DFT results

[PBEsol] ordered TiTa0.5Nb0.5C2 [P4/mmm], using the Hf2TaNbC4 cell parameters: ρ(300 K) = 29.2 μΩ-cm
[PBEsol] fluorite-type Ga2Au, uniaxial strain ε = +1.2% along [001]: ρ(300 K) = 9.6 μΩ-cm [observed: unstrained Ga2Au (Fm-3m): resistivity 12.9 μΩ cm (293 K, quoted from Jan and Pearson)]
[r2SCAN] InMg5Si [P4/mmm]: ρ(300 K) = 15.6 μΩ-cm
[PBEsol] RuO2 [P42/mnm], +0.5% uniaxial strain along [110]: ρ(300 K) = 41.6 μΩ-cm [observed: unstrained RuO2 (P42/mnm): resistivity 35.2 μΩ cm (295 K)]
[r2SCAN] AlCoTh [P-62m]: ρ(300 K) = 51.0 μΩ-cm
[PBEsol] LuYCu2Sn2 [P3m1]: ρ(300 K) = 19.3 μΩ-cm
[PBEsol] B1 HfC, at p = 8 GPa: ρ(300 K) = 12.3 μΩ-cm [observed: HfC (rock salt, Fm-3m) at ambient pressure: resistivity 45 μΩ cm]
[PBEsol] TaZrC2 [I41/amd]: ρ(300 K) = 18.0 μΩ-cm
[r2SCAN] RuSrPH [P4/nmm]: ρ(300 K) = 26.6 μΩ-cm
[PBEsol] Zn2Pd3Ba [P6/mmm]: ρ(300 K) = 9.3 μΩ-cm
[PBEsol] LaB6 [Pm-3m], uniaxial strain ε = +3% along [001]: ρ(300 K) = 8.3 μΩ-cm [observed: unstrained LaB6 (simple cubic, CsCl-type, Pm-3m): resistivity 15 μΩ cm (293 K)]
[PBEsol] 2H-Ag, +1% equibiaxial strain in (0001), other strain components zero: ρ(300 K) = 2.2 μΩ-cm [observed: unstrained Ag (Fm-3m): resistivity 1.63 μΩ cm (bulk)]
[r2SCAN] InBi [P4/nmm]: ρ(300 K) = 48.0 μΩ-cm [observed: resistivity 100 μΩ cm]
[r2SCAN] Rh2LiAs [Fm-3m]: ρ(300 K) = 16.8 μΩ-cm
[r2SCAN] MoH2 [Fm-3m]: ρ(300 K) = 21.6 μΩ-cm
[PBEsol] AlTiC2 [R-3m]: ρ(300 K) = 14.5 μΩ-cm
[r2SCAN] L12 Ga3Sc: ρ(300 K) = 12.9 μΩ-cm
[PBEsol] TiAgCuAl [P4mm]: ρ(300 K) = 17.1 μΩ-cm
[PBEsol] VTiC2 [P4/mmm]: ρ(300 K) = 28.1 μΩ-cm
[r2SCAN] AlB2-type MgB2 [P6/mmm]: ρ(300 K) = 6.5 μΩ-cm [observed: resistivity 8 μΩ cm (AlB2 type, 273 K)]
[r2SCAN] L12 ScAl3 [Pm-3m]: ρ(300 K) = 6.3 μΩ-cm
[PBEsol] ordered Hf0.75Zr0.25N [P-6m2]: ρ(300 K) = 14.3 μΩ-cm
[PBEsol] LaMg2P2 [P-3m1]: ρ(300 K) = 34.4 μΩ-cm
[PBEsol] RhZr2 [I4/mcm]: ρ(300 K) = 122.4 μΩ-cm